Simulation summary

KAsF₆ (R3̄), (145̄0)-oriented surface, outermost layer F, subsurface F, F and KAs, from the bulk band edges | DFT-HSE06 | E_vac − E_CBM: 3.31 eV
MgAl2O4 (Cmcm), Al vacancy | r2SCAN with HSE06 band edges | full width at half maximum of the emission band at 300 K for electron capture at charge -2: 0.80 eV
Sc₂RhGa (P4/mmm) | r2SCAN+rVV10 | ρ: 6.24 g/cm3 | E_compound − E_competing phases: 23 meV/atom | cohesive energy: 5.18 eV per atom | electronic density of states at the Fermi level N(EF): 0.52 per eV per atom
film of hexagonal Sm(0001) on cubic GeTe(111) | r2SCAN+rVV10 | shortest distance across the interface: 2.94 angstrom | interfacial dipole shift: -0.910 eV
monolayer WSeTe stacked on monolayer ZrSSe | r2SCAN+rVV10 with HSE06 band edges (remark: unreliable, as it has next to no gap; this method failed a lab check: barrier for holes) | valence band offset of the bottom layer with respect to the top layer: -1.253 eV
film of tetragonal CuAl₂(110) on monoclinic MoO₂(010) | r2SCAN+rVV10 | ideal work of separation: 2.50 J/m^2 | shortest distance across the interface: 1.81 angstrom | ΔΦ (film relative to the substrate): -1.59 eV
film of tetragonal ZnSiAs₂(110) on tetragonal AlGaAs₂(100) [zincblende (110)] | r2SCAN+rVV10 | ideal work of separation: 1.84 J/m^2 | shortest distance across the interface: 2.39 angstrom | interfacial dipole shift: 0.169 eV
BaTcH9 (P63/mmc) | DFT-r2SCAN | enthalpy of formation: -0.30 eV per atom
LiFeAlH₆ (P312) | DFT-r2SCAN | enthalpy of formation: -0.21 eV per atom
Mg₅CrRh₆ (Immm) | DFT-r2SCAN | calculated bandgap: 0.00 eV
alpha-NaFeO₂ | DFT-HSE06 | calculated Eg (direct): 3.04 eV
Y₂(SO₄)₃ (Pbcn) | DFT-r2SCAN | ΔE(VB1–VB2): 0.00 eV
Si (Ia-3), at 8 GPa | GFN1-xTB (tight binding) | atomic volume: 18.6 Å3/atom; vs lab value: Si (Ia-3) at ambient pressure: volume 18.26 Å³/atom (diffraction)
InPbGaF₆ (P312) | DFT-HSE06 | calculated lowest direct band-gap energy E_dir: 4.317 eV | median photon energy of the optical transitions: 8.309 eV
AuCd (Pnma), on the lattice of AuGa | DFT-PBEsol | mean nearest-neighbour distance: 2.669 angstrom | mean distance d_avg of the 8 nearest atoms from the Cd site: 2.731 angstrom
K6Mn3Br14 (P3) | r2SCAN+U+rVV10 | calculated bandgap: 0.07 eV
CaRuIrSi₂ (I4̄m2) | DFT-r2SCAN | worst-axis ρ0λ: 17.9 ×10⁻¹⁶ Ω m²
Ga-III, (100)-oriented surface, 11.2 Å film | OFR2 | surface energy σ: 0.53 J/m^2; vs lab value: Ga (Cmce): mean surface energy 0.77 J/m² (293 K)
BaCuO₂(O₂) (P1̄) | DFT-r2SCAN | elastic modulus c45: -8.2 GPa | elastic modulus c46: -1.0 GPa | elastic modulus c56: -2.0 GPa
NiB (Cmcm), -3% uniaxial strain along [010] | DFT-r2SCAN | lowest ω_opt(Γ) (< 0 if imaginary): 215.6 1/cm
monolayer GaTe on VS2 | r2SCAN+rVV10 with HSE06 band edges (remark: this method failed a lab check: a barrier's change between two contacts, against spectra) | Schottky barrier to the conduction band: 1.605 eV | Schottky barrier to the valence band: 0.517 eV
Ta₅N₆ (P6₃/mcm) | DFT-r2SCAN | vib. free energy (50 K): 70 meV/atom | vib. free energy (100 K): 68 meV/atom | vib. free energy (200 K): 59 meV/atom | vib. free energy (298 K): 42 meV/atom | vib. free energy (600 K): -43 meV/atom | vib. free energy (1000 K): -211 meV/atom
Cu₂FeSiS₄ (I4̄2m), at 600 K | DFT-r2SCAN | phonon frequency at 50% of cumulative κ_lat (grain size 100 nm): 50 1/cm | phonon frequency at 90% of cumulative κ_lat (grain size 100 nm): 116 1/cm
Li7O2Cl3 (I4/mmm) | DFT-r2SCAN | energy above the convex hull: 19 meV/atom | cohesive energy: 3.73 eV per atom | ρ: 2.08 g/cm3